Simulation summary

| Crystal | Symmetry | System | experimental value | Method | Remark | Result |
|---|---|---|---|---|---|---|
| C14 HfFe2 | P63/mmc | (0001) surface, ending in half a plane of Hf over Fe and, on the other side, ending in half a plane of Hf over 3 Fe | - | DFT-r2SCAN | - | mean surface excess energy per unit area 2.75 J/m²; mean surface stress (f_xx + f_yy)/2 (tension positive) 2.1 N/m |
| triclinic CaSi2O5 | - | - | - | DFT-r2SCAN | - | elastic constant C45 6.4 GPa; elastic constant C46 -14.5 GPa; elastic constant C56 -1.1 GPa |
| SiI3At | Pmn21, no. 31 | P = 6 GPa | - | HSE06+D3 | - | cell parameter a 7.710 angstrom; b 6.641 angstrom; c 6.325 angstrom; ρ_calc 6.346 g/cm³; mean nearest-neighbour distance 2.420 angstrom; minimum first-shell distance around Si 2.400 angstrom |
| CdAl4As4S | R3m, no. 160 | holes | - | HSE06 + spin-orbit coupling | - | highest power factor normalised by the relaxation time at 300 K 3.6 ×10¹⁰ W/(m K² s); highest power factor normalised by the relaxation time at 900 K 29 ×10¹⁰ W/(m K² s) |
| post-perovskite MgGeO3 | - | - | MgGeO3 (Pbca): optical gap = 5.68 eV (polycrystal, 295 K, diffuse reflectance) | PBEsol+D3(BJ) | - | theoretical E_g 3.0 eV |
| Y5Pd4Si6 (yttrium palladium silicide) | Immm, no. 71 | - | - | DFT-r2SCAN | - | principal EFG component V_zz at the Pd site 6.96 ×10²¹ V/m²; Pd-site field-gradient asymmetry parameter 0.40; modulus of the palladium nuclear quadrupole coupling e²Qq/h 111 MHz; max. NQR freq. (Pd) 32.4 MHz |
| β-Si3N4 | P63/m, no. 176 | oxygen–carbon complex (O_i–C_Si) | - | DFT-r2SCAN | C_Si–O_i(+2) can rearrange into a lower defect; C_Si–O_i can rearrange into a lower defect; the host may rearrange around C_Si–O_i(+2) | metastable (+2/+1) defect level above the top of the valence band -0.29 eV |
| As2S2.25Se0.75 | P21/c, no. 14 | randomly substituted solid solution | - | DFT-HSE06 | - | E_g to the CB edge at Γ 2.53 eV; energy gap E_g from the VBM to the CB valley at k ≈ (0.23, 0.31, −0.28) 2.63 eV |
| In2ZrSe3 (indium zirconium selenide) | P21/m, no. 11 | (10-1) slab | - | band alignment in G0W0 (on r2SCAN's bands) | about 0.4 eV less on a face of like energy | G0W0 ionization potential of the most stable surface 5.22 eV; surface electron affinity from one-shot GW 4.64 eV |
| Ba2Mg6Al3 | P-62m | - | - | DFT-r2SCAN | - | volume per atom 29 Å^3/atom |
| Y-Zr compound YZr | Pbcm, no. 57 | - | - | DFT-r2SCAN | metallic, and in good metals electrons carry most of the heat | Pugh's ductility index (B/G) 1.92; longitudinal acoustic velocity 4.18 km/s; transverse sound velocity 2.32 km/s; average sound velocity 2.58 km/s; Θ_D 252 K; amorphous limit of the lattice thermal conductivity 0.53 W m-1 K-1 |
| Ta-Cr compound Ta3Cr | Immm, no. 71 | using the V3Cr cell parameters | - | MACE-MPA-0 (machine-learned potential) | - | lowest ω_opt(Γ) (< 0 if imaginary) 128.7 cm^-1 |